| Compound | Space group | Case | Theory | Remark | Result | experimental value |
|---|---|---|---|---|---|---|
| CuCr2O4 | Fd-3m | - | PBEsol | - | calculated electronic band gap 0.00 eV | - |
| Ca12Ni3Ga4 | R3 | - | r2SCAN | - | formation energy per atom -0.20 eV atom⁻¹ | - |
| monoclinic Li2Fe4O7 | P21, monoclinic | - | HSE06 | - | formation energy per atom -1.83 eV atom⁻¹ | - |
| rhombohedral As3P | R3m, rhombohedral | - | r2SCAN | - | volume 22.9 Å3/atom | - |
| orthorhombic TlPrHgTe3 | Cmcm, orthorhombic | - | r2SCAN+rVV10 | - | bulk elastic modulus 27 GPa | - |
| Ni3Ru2Os2O12 | C2/m | - | PBE | - | modulus of rigidity (G) 91 GPa; Young modulus 242 GPa | - |
| monoclinic Cu3Al2 | C2/m, monoclinic | (001) biaxial strain, ε_∥ = +1.5%, ε_⊥ = 0 | PET-OMat-S (machine-learned potential) | - | ΔE vs. the undeformed cell 4.659 meV per atom; average in-plane stress (tensile positive) 3.699 GPa | - |
| YScInN3 | P3m1 | - | PET-OMat-S+D3(BJ) (machine-learned potential) | - | volume 12.7 Å3/atom | - |
| tetragonal Sr2PtTiO6 | I4/m, tetragonal | - | HSE06 | - | calculated E_g (direct) 2.66 eV; crystallographic density D_x 7.14 g/cm^3; formation energy with respect to competing phases 5 meV per atom | - |
| orthorhombic CaCuO2 | Cmcm, orthorhombic | with the lattice vectors of SrCuO2 | PBE | - | mean nearest-neighbour distance 2.063 Å; mean bond length between the Ca site and its 7 nearest neighbours 2.627 Å | - |
| rhombohedral GaBAsSb | R3m, rhombohedral | (0001) biaxial strain, ε_∥ = +2.4%, ε_⊥ = 0 | MACE-MPA-0 (machine-learned potential) | - | ΔE vs. the undeformed cell 12.14 meV per atom; average in-plane stress (tensile positive) 3.636 GPa | - |
| Eu2SnCl6 | I4/mmm | - | r2SCAN+rVV10 | - | formation energy per atom -2.26 eV atom⁻¹ | - |
| monoclinic Na2TeO3 | P21/c, monoclinic | - | r2SCAN | - | volume 14.4 Å3/atom | volume 14.67 Å³/atom (diffraction) |
| rhombohedral Hg3(AsO4)I | R3, rhombohedral | - | HSE06+D3 | - | formation energy per atom -0.67 eV atom⁻¹ | - |
| monoclinic SnPtS2Se2 | Pm, monoclinic | 2D sheet, 1-layer slab | LDA | - | cleavage energy E_cl 0.27 J/m² | - |
| cubic LiZrPdAl | F-43m, cubic | - | r2SCAN+rVV10 | - | formation energy per atom -0.66 eV atom⁻¹ | - |
| tetragonal Li2US2 | I4/mmm, tetragonal | - | PBE | - | crystallographic density D_x 6.45 g/cm^3; formation energy with respect to competing phases 279 meV per atom; E_coh per atom 4.21 eV atom⁻¹; DOS(E_F) 1.15 per eV per atom | - |
| tetragonal EuRu2Si2 | I4/mmm, tetragonal | - | r2SCAN | - | modulus of rigidity (G) 76 GPa; Young modulus 186 GPa | - |
| TaTeSe | P63mc | - | r2SCAN+D4 | - | volume 25.3 Å3/atom | - |
| paraelectric SnPS3 | - | (001) biaxial strain, ε_∥ = +1.5%, ε_⊥ = 0 | PBE | - | ΔE vs. the undeformed cell 1.216 meV per atom; average in-plane stress (tensile positive) 0.591 GPa | - |
| orthorhombic PrMnCo4 | Cmmm, orthorhombic | - | r2SCAN | 4f moments left out | highest magnetic moment on any atom 3.71 μ_B; net magnetization 1.26 T; abs(P(E_F)) 57 %; energy gain of the FM state over the most stable alternative spin configuration 85 meV per magnetic atom | - |
| orthorhombic La3Al2Si2O5 | Cmmm, orthorhombic | - | PBE | - | calculated electronic band gap 0.00 eV | - |
| orthorhombic CoBeB | Fdd2, orthorhombic | - | a learned potential, harmonic, on a structure that the potential relaxed and DFT didn't | - | MLIP-predicted lowest ω_opt(Γ) (< 0 if imaginary) 231 cm⁻¹; highest Γ-point phonon frequency without LO-TO splitting (machine-learning potential) 681 cm⁻¹; lowest cell-doubling zone-boundary phonon frequency (MLIP, imaginary modes shown as negative) 169 cm⁻¹; largest imaginary phonon frequency from a machine-learning potential (given as negative, 0 if none) 0 cm⁻¹; maximum phonon frequency (machine-learning potential) 690 cm⁻¹; average phonon frequency from a machine-learning interatomic potential 418 cm⁻¹ | - |
| rhombohedral Sb2TeSe2 | R-3m, rhombohedral | - | HSE06 | - | calculated E_g (direct) 0.82 eV | - |